Values from experiment

In the laboratory, EuTl2Pd (Cmcm, Z = 4, diffraction) shows a cell volume of 393 Å³.

In the laboratory, SrNiP2O7 (P21/c, Z = 4, diffraction) shows a cell volume of 550 Å³.

In the laboratory, AgAsMg (cubic, F-43m, Z = 4) shows a cell volume of 244 Å³.

In the laboratory, CuZn (β-brass, CsCl type, Pm-3m, 2 atoms per cell, 298 K) shows a cell volume of 25 Å³.

In the laboratory, CaFeSO (P63mc, Z = 2, 293 K, diffraction) shows a cell volume of 138 Å³.

According to lab measurements, AlAs (sphalerite, F-43m, 8 atoms per cell, 298 K) has a cell volume of 182 Å³.

According to lab measurements, C21H18O7 (P1, 46 atoms per cell, 293 K, diffraction) has a cell volume of 461 Å³.

According to lab measurements, CsCl (β, rock salt, Fm-3m, 8 atoms per cell, near transition point, 445 C) has a cell volume of 346 Å³.